Computed values

With optB86b-vdW, we obtain for Bi2InAlS5 (P3m1) a ρ of 5.49 g/cm^3 and an energy relative to competing phases of 143 meV/atom.

Calculations on L12 ScGa3 (Pm-3m) (-1.5% biaxial strain parallel to (111)) with PET-OMAD-S (machine-learned potential) yield a frequency of the lowest Γ-point optical mode (negative values denote imaginary frequencies) of 126.2 cm^-1.

Calculations on NaSr2RhO6 (P21/c) with PBEsol (remark: the magnetic order is undecided) yield a net spin moment of 0.00 μ_B/atom.

With r2SCAN+rVV10, we obtain for H5P3O10 (Cm) (spin-unpolarized) a ρ of 2.44 g/cm^3 and a cohesive energy of 4.59 eV/atom.

Calculations on InAl4P5 (Pna21) with r2SCANh yield a net spin moment of 0.00 μ_B/atom.

Calculations on BaSiB2O6 (P212121) with r2SCAN yield a ρ of 4.07 g/cm^3, an energy relative to competing phases of 65 meV/atom and a cohesive energy of 6.52 eV/atom.

Calculations on Y2O3 (P-3m1) (cell parameters taken from La2O3) with RPBE (remark: doubtful) yield a hole conductivity effective mass (directional harmonic mean) of 1.070 m_e.

With PBEsol, we obtain for TlYSe2 (R-3m) an elastic modulus C33 of 78.10 GPa, an elastic modulus C44 of 31.12 GPa, an isotropic Poisson ratio (VRH) of 0.257, a longitudinal sound speed in the polycrystalline material of 3.438 km/s, a transverse acoustic velocity v_T in polycrystalline form of 1.967 km/s and a Debye temperature derived from elastic moduli of 214.9 K.

With r2SCAN, we obtain for Li2NiGa (F-43m) a V/N of 12.4 A^3/atom.

With a calculation of effective masses (r2SCAN on HSE06+D3's structure, without spin-orbit coupling), we obtain for ZrCl2 (P63/mmc) a hole effective mass in the lightest direction of 0.48 m_e, an effective hole mass m_h* along the direction of largest mass of 6.29 m_e, a hole DOS mass of 1.66 m_e, an energy separation to the next band at the valence band maximum of 0.08 eV and a minimum energy spacing between the highest and second-highest valence bands near the band edge of 0.00 eV.

Calculations on Sn(SCN)2 (P-1) with r2SCAN+rVV10 yield a calculated electronic band gap of 2.61 eV. Experimentally, it has an optical gap of 3.37 eV (powder, diffuse reflectance).

With r2SCAN, we obtain for Ti2Ru4ZnAl (P4/mmm) a net spin moment of 0.00 μ_B/atom.

With r2SCAN+rVV10, we obtain for RbFeN (P4/nmm) a ρ of 4.03 g/cm^3, an energy relative to competing phases of 58 meV/atom, a cohesive energy of 3.61 eV/atom and a total DOS at the Fermi energy of 0.42 per eV per atom.

With r2SCAN, we obtain for Na2Zn (I4/mcm) (on the lattice of Na2Au) an out-of-plane (c-axis) ρλ product of 8.297 10⁻¹⁶ Ω m².

With r2SCANh, we obtain for RbFeSe2 (C2/c) a r2SCANh band gap of 1.96 eV and an offset of the lowest direct bandgap above the fundamental bandgap with the r2SCANh hybrid functional of 0.19 eV.

With r2SCAN+D4, we obtain for neutral hydrogen in an interstitial position in dhcp Al (48-atom simulation cell, with respect to the elemental phases) an E_form of 0.78 eV.

With PBEsol, we obtain for NaSrP (P-62m) a calculated electronic band gap of 1.25 eV.

Calculations on Ba2Zn (I4/mmm) with r2SCAN yield a formation energy per atom of -0.15 eV/atom.

With PET-OMAD-S+D3(BJ) (machine-learned potential), we obtain for a free-standing 2D crystal of As2Se3 (C2/m) (1 ML) a cleaving energy of 0.81 J m-2.

With r2SCAN+rVV10, we obtain for In2S3 (Ia-3) a wavenumber of the softest optical phonon of 50 cm^-1 and a wavenumber of the highest vibrational mode at the Brillouin zone center with TO–LO splitting of 344 cm^-1.

Calculations on Na3(SeO3)F (R3m) with r2SCAN yield a V/N of 13.2 A^3/atom.

Calculations on zinc-blende AlP (F-43m) with GW (G0W0 from PBE) yield a calculated electronic band gap of 2.34 eV. In the lab, it shows a band gap of 2.5 eV (4 K, excitonic edge of the indirect gap).

Calculations on RbCl3 (P4/mmm) with r2SCAN+rVV10 yield a net spin moment of 0.00 μ_B/atom.

Calculations on Cs2KNiO4 (P21/m) with r2SCAN+rVV10 yield a largest atom-resolved magnetic moment of 2.09 Bohr magnetons, a saturation magnetization of 0.00 T and an energy change from FM to the most stable non-FM ordering of -17 meV per magnetic atom.